First-principles data

Formula	Symmetry	System	Method	Remark	Result	measured
monoclinic Br6 Ge2 Li1 Na1	No. 15	-	r2SCAN+rVV10	-	E_above_hull 30 meV per atom; cohesive energy (E_coh) 2.99 eV per atom; ρ 3.72 g/cm³	-
Ti3AlC2/6H-SiC (0001) metal-semiconductor junction	-	-	r2SCAN	-	specific interfacial energy -1.74 J m⁻²	-
orthorhombic Rh1 Ti7	No. 71	-	r2SCAN	-	mean atoms-in-molecules (AIM) basin volume for Ti 15.4 Å³; mean atoms-in-molecules (AIM) basin volume for Rh 24.1 Å³	-
amorphous In20Te80	-	-	r2SCAN+rVV10	a learned potential made the glass	mass density 5.731 g/cm³; mean coordination number ⟨r⟩ 2.87; avg. bond length 2.859 Å; formation energy per atom -0.104 eV per atom	-
orthorhombic Hg1 Pd2 Zr1	No. 69	-	PBEsol	-	volume 17 Å3/atom	-
monoclinic Ga1 In1 O5 Sn1	No. 10	-	r2SCAN	-	E_above_hull 15 meV per atom; cohesive energy (E_coh) 4.76 eV per atom; ρ 6.20 g/cm³; E_form (SOC) -1.914 eV per atom	-
hexagonal In1 O3 Y1	No. 185	-	r2SCANh	-	calculated band gap 3.4 eV	band gap = 3.8 eV (powder, diffuse reflectance edge)
orthorhombic F4 K1 Pr1	No. 62	at 300 K	r2SCAN	-	lattice contribution to the thermal conductivity 2.6 W m⁻¹ K⁻¹; lattice thermal conductivity without isotope scattering 2.6 W m⁻¹ K⁻¹; phonon thermal conductivity for a grain size of 100 nm 2.1 W m⁻¹ K⁻¹; phonon thermal diffusivity 1.1 mm²/s; volumetric specific heat at constant volume 2.42 MJ/(m³ K); heat-capacity-weighted mean anharmonic linewidth relative to frequency (%) 3.1	-
orthorhombic Ag2 Eu1 Ge1 Se4	No. 23	-	r2SCAN+rVV10	-	E_above_hull 6 meV per atom; cohesive energy (E_coh) 3.71 eV per atom; ρ 6.38 g/cm³	-
tetragonal Au6 Ba1 Sb2	No. 123	-	r2SCAN	-	modulus of elasticity in shear 8.0 GPa; Young modulus 23.0 GPa; Poisson ratio (ν) 0.44; ρ 12.3 g/cm³; incompressibility K 65.4 GPa; universal anisotropy index A^U 7.4	-
tetragonal Ba2 O4 Pd1	No. 139	-	r2SCAN	-	color coordinate L* 58; color coordinate a* 14; color parameter b* 24; chroma C* 28	-
tetragonal Np1 O6 Sc1 Ti1	No. 102	-	r2SCAN	-	ΔH_f -3.4 eV per atom	-